{"formula": "ordered AgGe0.5Si0.5Te2", "sg": "Fmm2, orthorhombic", "xc": "PET-MAD-S 1.6 (machine-learned potential)", "ΔH_f [eV per atom]": -0.05}
{"formula": "MnPd9Zn2", "sg": "P4/mmm, tetragonal", "xc": "r2SCAN", "ΔH_f [eV per atom]": -0.33}
{"formula": "Rb2MgNp2Se6", "sg": "C2/m, monoclinic", "xc": "r2SCAN+rVV10", "ΔH_f [eV per atom]": -1.58}
{"formula": "iron monoaluminide (FeAl)", "sg": "Cmcm, orthorhombic", "xc": "PET-OMat-S (machine-learned potential)", "ΔH_f [eV per atom]": -0.16, "experimental value": "FeAl (Pm-3m): formation enthalpy -50 kJ/mol (thermochemical measurement)"}
{"formula": "SrNiNpS3", "sg": "Cmcm, orthorhombic", "xc": "r2SCAN", "ΔH_f [eV per atom]": -1.80}
{"formula": "CsTlPuSe3", "sg": "P2_1/m, monoclinic", "xc": "r2SCAN+rVV10", "ΔH_f [eV per atom]": -1.33}
{"formula": "Mn2RhS4", "sg": "C2/m", "xc": "r2SCAN", "ΔH_f [eV per atom]": -0.81}
{"formula": "YbAlB4", "sg": "Pbam, orthorhombic", "xc": "PBEsol", "ΔH_f [eV per atom]": -0.48}